DFT-PBEsol predicts that scandium gallium aluminum nitride (Sc$_{3}$GaAl$_{4}$N$_{8}$) (#8) ((010)-plane biaxial strain: +2%) has a mean atomic volume of 12.1 Å³ per atom.
DFT-r2SCAN predicts that HfZnAl intermetallic (#187) has a mean atomic volume of 16.9 Å³ per atom.
rev-vdW-DF2 predicts that ZnSc$_{2}$GeO$_{6}$ (#164) has a mean atomic volume of 12.1 Å³ per atom.
r²SCAN+U predicts that FeGeF6 (P-1) has a mean atomic volume of 12.2 Å³ per atom.
DFT-r2SCAN gives rhombohedral PrOF a mean atomic volume of 15.4 Å³ per atom.
DFT-r2SCAN gives lithium erbium tungsten oxide (LiErW$_{2}$O$_{8}$) (#13) a mean atomic volume of 12.0 Å³ per atom.
DFT-r2SCAN predicts that calcium yttrium thorium antimonide (CaYThSb$_{3}$) (#44) has a mean atomic volume of 31.9 Å³ per atom.
In the lab, unstrained MgGeO3 (R-3) shows a volume of 9.67 Å³/atom (diffraction). OFR2 gives ilmenite-type MgGeO3 (R-3) (-1.5% biaxial strain in the (10-10) plane) a mean atomic volume of 9.5 Å³ per atom.
r²SCAN+U gives cesium cobalt vanadium fluoride (CsCoVF$_{6}$) (#2) a mean atomic volume of 15.9 Å³ per atom.
r²SCAN+rVV10 gives Cs$_{2}$TeSe$_{2}$ (#36) a mean atomic volume of 38.5 Å³ per atom.
Measurements on ThN (Fm-3m) find a volume of 17.01 Å³/atom (diffraction). DFT-r2SCAN predicts that ThN (P63/mmc) has a mean atomic volume of 17.4 Å³ per atom.
DFT-r2SCAN gives Ta$_{3}$W$_{2}$Co intermetallic (#123) a mean atomic volume of 16.0 Å³ per atom.
DFT-PBEsol gives Au$_{3}$VSSe$_{3}$ (#160) a mean atomic volume of 25.6 Å³ per atom.
r²SCAN+rVV10 predicts that lanthanum gallium phosphide (LaGaP) (#12) has a mean atomic volume of 24.8 Å³ per atom.
Experiment gives C10H6Se2 (P-1) at ambient pressure a volume of 12.25 Å³/atom (298 K, diffraction). r²SCAN+D3(BJ) predicts that C$_{10}$H$_{6}$Se$_{2}$ (#2) (at 1.5 GPa) has a mean atomic volume of 10.6 Å³ per atom.
DFT-HSE06 predicts that HfCuGaAl intermetallic (#47) has a mean atomic volume of 16.0 Å³ per atom.
optB88-vdW predicts that TaWSSe$_{3}$ (#156) has a mean atomic volume of 21.4 Å³ per atom.
DFT-PBEsol gives silver bismuth fluoride (AgBiF$_{4}$) (#141) ((001)-plane biaxial strain: +0.8%) a mean atomic volume of 15.1 Å³ per atom.
DFT-r2SCAN predicts that Ba$_{2}$Pt$_{6}$GaSn intermetallic (#12) has a mean atomic volume of 23.0 Å³ per atom.
In the lab, unstrained Si (Fd-3m) shows a volume of 20.02 Å³/atom (298 K, diffraction). PET-MAD-S 1.6 (machine-learned potential) gives Si (Pm-3m) (+1.5% biaxial strain in the (001) plane) a mean atomic volume of 16.1 Å³ per atom.
DFT-r2SCAN predicts that BaAlSi (P63/mmc) has a mean atomic volume of 27.9 Å³ per atom.
DFT-HSE06 predicts that PtCu$_{2}$In intermetallic (#119) has a mean atomic volume of 14.9 Å³ per atom.
DFT-r2SCAN gives lanthanum nickel arsenide (LaNiAs) (#187) a mean atomic volume of 20.6 Å³ per atom.
Experimentally, unstrained Mn3Sn (P63/mmc) has a volume of 15.77 Å³/atom (diffraction). r²SCAN+rVV10 predicts that Mn$_{3}$Sn intermetallic (#225) (uniaxial strain ε = -4.5% along [001]) (remark: not the ground state; doubtful) has a mean atomic volume of 16.0 Å³ per atom.